Q: What does DFT-r2SCAN give for YNiO3 [Pnma]?
A: The largest local moment is 0.94 Bohr magnetons, the net magnetization is 0.22 T, the magnitude of the spin polarization at the Fermi level is 100 % and the ferromagnetic stabilization energy relative to the lowest competing magnetic order is 43 meV per magnetic atom.
As measured, YNiO3 (monoclinic distorted perovskite, insulating state, P21/c) has an ordered moment of 1.4 μB (powder, for Ni).